Calculated properties

## BaIn2 (space group Imma), electrons
HSE06 + spin-orbit coupling results
thermoelectric power (TEP) at 600 K with doping of 1e+18 per cubic centimetre: 2 μV/K
thermoelectric power (TEP) at 600 K with doping of 1e+19 per cubic centimetre: 2 μV/K
thermoelectric power (TEP) at 600 K with doping of 1e+20 per cubic centimetre: 1 μV/K
thermoelectric power (TEP) at 600 K with doping of 1e+21 per cubic centimetre: -9 μV/K

## BiSbCl (space group C2/m)
r2SCAN+rVV10 results
minimum Bi–Cl interatomic distance: 2.78 Å
NN Sb–Sb separation: 2.79 Å

## Ga4GeSb2Se (space group I-42m, no. 121)
phonons at Γ and the response to a field (r2SCAN+rVV10) results
εs (AMSET input): 17.2
effective polar-optical-phonon (POP) energy: 25 meV

## RbNaTeF6 (space group P312)
r2SCAN results
avg. Bader charge (Rb): 0.93 e
avg. Bader charge (Na): 0.91 e
avg. Bader charge (Te): 2.74 e
avg. Bader charge (F): -0.76 e

## KS5Ta (space group P21/c, no. 14), point defect H_{i}
r2SCAN with HSE06 band edges results
no-phonon line energy for hole trapping by the defect in charge state 0: 1.23 eV
classical hole capture barrier (q = 0): 0.01 eV

## α-N (space group Pa-3)
rev-vdW-DF2 results
remark: doubtful: two programs disagree under rev-vdW-DF2
cell volume per atom: 21.4 Å³/atom

## Zn3SSe2 (space group Imm2)
r2SCAN results
lowest zone-center optical phonon frequency (negative if imaginary): 71.10 1/cm
direction-averaged lattice contribution to the thermal conductivity at room temperature: 17.17 W/(m K)
directionally averaged lattice thermal conductivity at room temperature without isotope scattering: 18.03 W/(m K)

## AgInSSe (space group Cc, no. 9), (010) face, terminated by InSeS over Ag
r2SCAN+rVV10 results
displacement of surface selenium atoms away from the middle of the slab: -0.01 Å
displacement of surface indium atoms away from the middle of the slab: -0.53 Å
displacement of surface sulfur atoms away from the middle of the slab: 0.34 Å

## α-potassium nitrate (space group Pnma, no. 62)
PBE0 results
calculated direct band gap: 5.91 eV

## S6Se3Ta2 (space group P-1, no. 2)
r2SCAN+rVV10 results
cell volume per atom: 25.5 Å³/atom

## orthorhombic antimony trioxide (space group Pccn, no. 56), -1.5% [001] uniaxial strain
PBEsol results
lattice parameter along the a axis: 4.935 Å
cell parameter along the b axis: 12.25 Å
lattice parameter c: 5.301 Å
theoretical density: 6.040 g/cm^3
mean nearest-neighbour distance: 2.020 Å
minimum first-shell distance around Sb: 2.008 Å
experiment: Sb2O3 (beta, orthorhombic valentinite, Pccn): a = 4.912, b = 12.47, c = 5.415 Å (300 K, powder neutron diffraction, on the paper's own axes); unstrained Sb2O3 (valentinite, Pccn): density = 5.67 g/cm³ (listed as specific gravity)

## BaS4SiSr (space group P21/m, no. 11)
r2SCAN+rVV10 results
bulk modulus B: 39 GPa

## amorphous Bi66Pb34 oxide
r2SCAN+rVV10 results
remark: a learned potential made the glass; the cells have voids
Cahill minimum lattice thermal conductivity at room temperature: 0.34 W/(m K)
Cahill-Pohl lower limit to the thermal conductivity at high T: 0.35 W/(m K)
compressional wave velocity: 2.21 km s⁻¹
vT: 1.20 km s⁻¹

## Ga3N3OZn (space group P1, no. 1)
r2SCAN results
electronic part of the relative permittivity (εel): 5.18
lowest optical phonon frequency at Γ: 95 1/cm
frequency of the highest optical mode at the Γ point (LO–TO splitting included): 738 1/cm
mean infrared-active phonon frequency: 445 1/cm

## rhombohedral bismuth triiodide
r2SCAN+rVV10 shifted to the HSE06 gap results
n(E ⊥ c) at 589 nm: 2.97
refractive index along the c axis at 589 nm: 2.88
experiment: refractive index = 2.48 (single crystal, in the basal plane), refractive index = 2.26 (single crystal, along c)

## chalcopyrite copper gallium diselenide
r2SCAN results
formation energy from the elements: -0.57 eV per atom
experiment: formation enthalpy = -316.6 kJ/mol

## IrK2O6Rb3 (space group C2/m, no. 12)
r2SCAN results
abs(m_spin) on Ir (SOC): 0.71 Bohr magnetons
net spin moment μS from a spin-orbit calculation: 1.87 μB per formula unit

## NbSe6Ti2 (space group C2/m, no. 12)
r2SCAN+rVV10 results
Vzz at the Ti nucleus: -2.88 ×10²¹ V/m²
asymmetry parameter of the electric field gradient at Ti: 0.13
Ti quadrupolar coupling constant CQ (absolute value): 17.2 MHz
highest nuclear quadrupole resonance frequency of titanium: 3.68 MHz
Vzz at the Nb nucleus: -6.38 ×10²¹ V/m²
asymmetry parameter of the electric field gradient at Nb: 0.22

## CaRuGa5 (space group P4/mmm)
r2SCAN results
imaginary dielectric function ε2 (interband only) at 0.5 eV: 41
imaginary dielectric function ε2 (interband only) at 0.75 eV: 40
imaginary dielectric function ε2 (interband only) at 1 eV: 30
imaginary dielectric function ε2 (interband only) at 1.25 eV: 30
imaginary dielectric function ε2 (interband only) at 1.5 eV: 31
imaginary dielectric function ε2 (interband only) at 2 eV: 25

## C28H28Cl2Sn2 (space group P-1, no. 2)
r2SCAN+rVV10 results
Sn 5s orbital occupancy per atom: 1.1
centre of gravity of the occupied Sn 5s states with respect to the top of the valence band: -6.55 eV
Sn 5p orbital occupancy per atom: 1.8
C 2p orbital occupancy per atom: 3.2
H 1s orbital occupancy per atom: 0.7
centre of gravity of the occupied H 1s states with respect to the top of the valence band: -4.94 eV

## CuYZr (space group Cmcm, no. 63)
r2SCAN results
width of the hyperbolic frequency range: 0.00 eV
mean ε2 over 800–2500 nm (interband only, no Drude term): 37

## MgOSr3 (space group Pm-3m, no. 221)
r2SCAN results
shear modulus: 19 GPa
E-modulus: 48 GPa

## ordered Hg0.5Zn0.5Se0.5Te0.5 (space group Pmn21, no. 31), ε = +1% along [100], all other strain components zero
PET-OMAD-S (machine-learned potential) results
strain energy per atom: 0.609 meV/atom
stress along the uniaxial loading direction (positive for tension): 0.698 GPa

## BrCdI (space group P3m1, no. 156)
r2SCAN+rVV10 results
hole eff. mass (ab plane): 0.87 mₑ
hole effective mass along the c axis: 17 mₑ

## Ti2Au3 (space group P4/nmm)
r2SCAN results
cell volume per atom: 16.9 Å³/atom

## Ag2Ba8Si (space group Cm, no. 8)
r2SCAN results
convex hull distance ΔE_hull: 77 meV/atom
atomization energy per atom: 2.57 eV per atom
theoretical density: 4.14 g/cm^3

## YAgZrS4 (space group Imma)
r2SCAN results
energy separation ΔE to the next valence band: 0.08 eV

## Au2BaY (space group P4/mmm, no. 123)
r2SCAN results
wavelength of the dip in R(λ): 550 nm
reflectance at the dip minimum: 33 %

## PbZnSiO4 (space group Pna21)
HSE06 results
calculated direct band gap: 4.64 eV
calculated electronic band gap Eg with SOC included: 4.06 eV
calculated smallest direct gap including spin–orbit coupling (SOC): 4.42 eV

## Mg2PdSc (space group F-43m, no. 216)
r2SCAN results
NN Mg–Mg separation: 2.90 Å
minimum Sc–Mg interatomic distance: 2.90 Å
minimum Sc–Pd interatomic distance: 2.90 Å

## Al3Ba2Ca3Ge4 (space group P-62m, no. 189)
r2SCAN results
ρλ along the worst axis: 66.2 ×10⁻¹⁶ Ω m²

## KErSnI6 (space group P312)
r2SCAN+rVV10 shifted to the HSE06 gap results
remark: 4f levels left out
direct absorption onset at α = 1 μm⁻¹: 3.63 eV
calculated blueshift of the absorption onset from the bandgap: 0.00 eV
direct absorption onset at α = 10 μm⁻¹: 3.67 eV
α at 589 nm (direct transitions only): 0.00 per μm
ideal solar cell efficiency for a 0.5 μm thick absorber with direct absorption only: 0.8 %